DFT-HSE06 gives Ga5N3P2 (R-3m) an E_f of 0.2 eV atom⁻¹.
DFT-r2SCAN gives Sr5MnN5 (C2/m) an E_f of -0.8 eV atom⁻¹.
DFT-r2SCAN predicts that Ra2EuWO6 (Fm-3m) has an E_f of -3.0 eV atom⁻¹.
DFT-HSE06 predicts that TiV2 (Cmmm) has an E_f of 0.1 eV atom⁻¹.
DFT-r2SCAN gives Li2Sn2Se3 (C2/c) an E_f of -0.8 eV atom⁻¹.
r2SCAN+rVV10 gives IrGe (Pnma) an E_f of -0.3 eV atom⁻¹. As measured, IrGe (Pnma) has a formation enthalpy of -66.21 kJ/mol (direct synthesis calorimetry).
r2SCAN+D3(BJ) gives HfPt2Se5Te (Cm) an E_f of -0.7 eV atom⁻¹.
DFT-r2SCAN gives LiSbO3 (Pnna) an E_f of -1.9 eV atom⁻¹.
OFR2 gives Cs4Cd2SnSi (Amm2) an E_f of -0.2 eV atom⁻¹.
DFT-PBEsol gives Cu3InRh2O6 (C2/m) an E_f of -0.9 eV atom⁻¹.
rVV10 predicts that C24H15F6O8PS8 (P-1) has an E_f of -0.5 eV atom⁻¹.
DFT-r2SCAN predicts that Mn3NiAs4 (P2/m) has an E_f of -0.4 eV atom⁻¹.